Computed values

## Hf4NiGa (I422)
r²SCAN results
nearest-neighbour Ni–Ga distance: 2.58 angstrom
nearest-neighbour Hf–Ga distance: 2.80 angstrom

## orthorhombic Ir2TbB2 (Fddd, orthorhombic)
SCAN+rVV10 results
remark: doubtful: it includes the strain energy of another functional's geometry
enthalpy of formation: -0.83 eV per atom

## rhombohedral manganese diselenide (R-3m, rhombohedral)
r2SCAN+rVV10 results
mean atomic volume: 21.5 Å^3/atom
observed: MnSe2 (Pa-3): volume 22.02 Å³/atom (diffraction)

## CaTa2Al4 (I4/mmm)
r²SCAN results
dip position in the reflection spectrum: 450 nm
reflectivity at the dip wavelength: 45 %

## tetragonal In6NiSr (P4/mmm, tetragonal)
r²SCAN results
hyperbolic spectral bandwidth Δ(ħω): 0.00 eV
mean interband ε″ (800–2500 nm): 32

## monoclinic Ir2MgLa2 (C2/c, monoclinic)
r²SCAN results
C46: 6.8 GPa

## orthorhombic zinc selenite (Pnma, orthorhombic)
r²SCAN results
strongest infrared line wavenumber: 646 cm^-1
intensity of the strongest IR band: 680 km/mol
IR intensity summed over all modes: 2928 km/mol
highest LO frequency of the IR-active modes: 798 cm^-1

## orthorhombic CuSrH3 (Cmc21, orthorhombic), at 10 gigapascals
r²SCAN results
lowest zone-center optical phonon frequency (negative if imaginary): 117.1 cm^-1
mean electronic dielectric constant ε_∞: 6.171
orientationally averaged refractive index in the long-wavelength limit: 2.484

## rhombohedral NpHgPb2O6 (R3, rhombohedral)
r²SCAN results
lead 6s occupation number per atom: 1.9
normalized first moment of the occupied Pb 6s projected density of states about the VBM: -5.76 eV
lead 6p occupation number per atom: 0.9
normalized first moment of the occupied Pb 6p projected density of states about the VBM: -3.23 eV
mercury 5d occupation number per atom: 9.9
normalized first moment of the occupied Hg 5d projected density of states about the VBM: -5.35 eV

## trigonal ZnAgLaAs2 (P3m1, trigonal)
HSE12s results
calculated band gap: 0.72 eV

## orthorhombic NiPTe (Pbcn, orthorhombic)
r2SCAN+rVV10 results
total DOS at the Fermi energy calculated with SOC: 0.27 per eV per atom

## tetragonal BiSc2Y2P (I4mm, tetragonal)
r²SCAN results
C11: 121 GPa
C12: 49.8 GPa
C13: 48.9 GPa
C33: 138 GPa
C44: 48.2 GPa
C66: 69.4 GPa

## monoclinic CdAuTlS2 (P2/c, monoclinic), at the lattice parameters of TlAgCdS2
HSE06 results
calculated smallest direct gap: 2.316 eV

## rhombohedral Fe9V2Sc (R-3m, rhombohedral)
r²SCAN results
smallest iron–iron separation d_min: 2.36 angstrom
nearest-neighbour V–Fe distance: 2.78 angstrom
nearest-neighbour Sc–Fe distance: 2.80 angstrom

## triclinic Ta2CuF12 (P-1, triclinic)
r2SCAN+rVV10 results
average on-site force constant of Cu: 228 N/m
average on-site force constant of Ta: 743 N/m
average on-site force constant of F: 169 N/m

## monoclinic C10H10N12O2Zn (P21/c, monoclinic)
r2SCAN+rVV10 results
m_h* (∥ b): 1.5 mₑ
a-axis hole effective mass: 4.9 mₑ
hole effective mass perpendicular to the ab plane: 33 mₑ

## Pd2Cu2P (Ccc2)
r²SCAN results
Fermi-level density of states: 0.35 per eV per atom

## hexagonal Zr2Nb (P6/mmm, hexagonal), at the lattice parameters of HfZr2
SevenNet-0 (machine-learned potential) results
lowest zone-center optical phonon frequency (negative if imaginary): -71.52 cm^-1

## GaVO4 (C2/m), N on O's site, site 4i at 0.14 0 1.0
r2SCAN with HSE06 band edges results
zero-phonon energy for electron capture at a centre of charge 0: 2.10 eV
Franck–Condon shift for electron capture at charge 0: 1.04 eV
average phonon energy for electron capture in charge state 0: 78 meV
Huang–Rhys factor (lower bound) for electron capture in the 0 charge state: 13.4
classical electron capture barrier for charge state 0: 0.27 eV
luminescence band maximum for radiative capture of an electron by the defect with charge 0: 1.06 eV

## orthorhombic MnCoFe (Pnma, orthorhombic), +1% uniaxial strain parallel to [010]
MACE-MPA-0 (machine-learned potential) results
mean atomic volume: 10.8 Å^3/atom

## orthorhombic silver(I) sulfide (Cmcm, orthorhombic), holes
HSE06+SOC results
absolute Seebeck coefficient S(T = 900 K) at doping level N = 1e+18 cm⁻³: 770 μV/K
absolute Seebeck coefficient S(T = 900 K) at doping level N = 1e+19 cm⁻³: 572 μV/K
absolute Seebeck coefficient S(T = 900 K) at doping level N = 1e+20 cm⁻³: 375 μV/K
absolute Seebeck coefficient S(T = 900 K) at doping level N = 1e+21 cm⁻³: 187 μV/K

## tetragonal Hf2Ba3O7 (I4/mmm, tetragonal), vacant barium site, 4e site (0, 0, 0.19)
r2SCAN with HSE06 band edges results
unpaired electron count at charge -1: 1
unpaired electron count at charge -2: 0.00

## orthorhombic Cs2VO8P2 (Pnma, orthorhombic)
r2SCAN+U results
energy above hull (E_hull): 0.0 meV atom⁻¹
crystallographic density D_x: 3.62 g cm⁻³

## hexagonal Au2ScMg (P63/mmc, hexagonal), (10-10) face, 11.8 Å thick film
vdW-DF2 results
work function: 3.79 eV